First-principles data

LaCoAl (C2/m) by r²SCAN => mean atomic volume 20 Å³ per atom
sulvanite Cu3NbSe4 (P-43m) by HSE => theoretical bandgap energy 2.3 eV; vs experiment: band gap = 2.13 eV (optical)
PbSiN2 (#122) by LAK => heat of formation -0.4 eV/atom
Ba3La (P-6m2), on the lattice of Ba3Sr by r²SCAN => lowest zone-center optical phonon frequency (negative if imaginary) 15.32 cm^-1
MgSbS2Br (#12) by r2SCAN+rVV10 => electron band mass 0.48 m₀
BaCu4TiO(PO4)4 (P4212) by r2SCAN+U => max. atomic-sphere spin moment ms 0.73 μB, splitting between spin-up and spin-down bands averaged over the top 1 eV of filled states 0.005 eV, average spin splitting within 1 eV above the conduction band minimum 0.004 eV, relative energy of the lowest-lying non-altermagnetic spin structure (lowest altermagnet taken as zero) 0.0 meV per magnetic atom; vs experiment: ordered moment = 0.8 μB (for Cu, on each Cu site, at 1.5 K, by neutron diffraction, on a powder)
(010)-oriented WRuOs surface (#40) by r²SCAN => γ_surf 2.8 J/m²
Sr3Au2 (#148) by r²SCAN => average QTAIM atomic volume of Sr 24.8 Å3, average QTAIM atomic volume of Au 46.0 Å3
film of Pt(100) on BaSnO3(100) by r2SCAN+rVV10 => shortest nearest-neighbour distance across the interface 2.10 Å, interface dipole potential 0.930 eV
(100)-oriented BeZnS2 surface (#33), 15.5 Å slab by SCAN+rVV10 (remark: doubtful: it includes the strain energy of another functional's geometry) => γ_surf 0.7 J/m²
Ba2AlTaO6 (Fm-3m), at 600 K by r²SCAN => median mean free path of heat-carrying phonons 20 nm, median group velocity of heat-carrying phonons 3.3 km s⁻¹, median τ of heat-carrying phonons 5.3 ps
Ti2Ni9Ga (#123) by r²SCAN => reflectance at 450 nm 64 %, reflectance at 550 nm 65 %, reflectance at 633 nm 68 %, reflectance at 650 nm 68 %
Mn2In2O7 (Fd-3m), (110) surface, ending in half a plane of MnIn over 2 O by r2SCAN+U => theoretical electronic band gap of the surface 1.24 eV
HfTiSe3Te (#8) by r2SCAN+rVV10 => heat of formation -1.3 eV/atom
double perovskite Ba2InSbO6 by r²SCAN => heat of formation -2.4 eV/atom
Ni3AgSb2Bi (#8), under uniaxial strain of +1.5% in the [001] direction by GGA-PBEsol => average DOS within approximately ±0.2 eV of the Fermi level 0.465 states/eV per atom, E_strained − E_unstrained 1.354 meV atom⁻¹, uniaxial tensile stress (negative in compression) 1.528 GPa